r2SCAN+rVV10 gives Ba2STe (R-3m, #166) an average volume per atom of 37.5 Å3/atom. r2SCAN gives Zr12Co5Bi (Immm) an average volume per atom of 19.9 Å3/atom. r2SCAN gives Bi2Se2Te (Immm) an average volume per atom of 34.7 Å3/atom. As measured, Bi2Se2Te (R-3m) has a volume of 29.43 Å³/atom (diffraction). r2SCAN gives Bi4CaCs4Mg2Sr (Fmm2, #42) an average volume per atom of 43.2 Å3/atom. r2SCAN+rVV10 gives C20H13ClN2O3S (P-1, #2) an average volume per atom of 10.4 Å3/atom. r2SCAN+rVV10 gives BiSc3Te8Tl4 (R-3m, #166) an average volume per atom of 32.1 Å3/atom. r2SCAN gives Cu2La2SSe3 (P21, #4) an average volume per atom of 22.6 Å3/atom. r2SCAN+rVV10 predicts that Cs2Se5Si2 (C2/c, #15) has an average volume per atom of 33.7 Å3/atom. r2SCAN predicts that RhF2 (P21/c) has an average volume per atom of 13.1 Å3/atom. r2SCAN+rVV10 predicts that TiMnTe4 (C2/m) (at 8 GPa) has an average volume per atom of 23.3 Å3/atom. SevenNet-0 (machine-learned potential) gives Fe2Se4Sr (I4/m, #87) ((001) in-plane biaxial strain of +2.4%) an average volume per atom of 24.9 Å3/atom. r2SCAN predicts that AgInZnGeTe4 (I-4) has an average volume per atom of 33.6 Å3/atom. LDA predicts that Ba3SSi (Imma, #74) has an average volume per atom of 37.8 Å3/atom. r2SCAN+rVV10 gives C14H17NO3S (P21, #4) an average volume per atom of 8.9 Å3/atom. r2SCAN predicts that GaAl3N4 (Pmn21) has an average volume per atom of 10.6 Å3/atom. r2SCAN+rVV10 gives PdS3Sn4 (Pm, #6) an average volume per atom of 22.8 Å3/atom.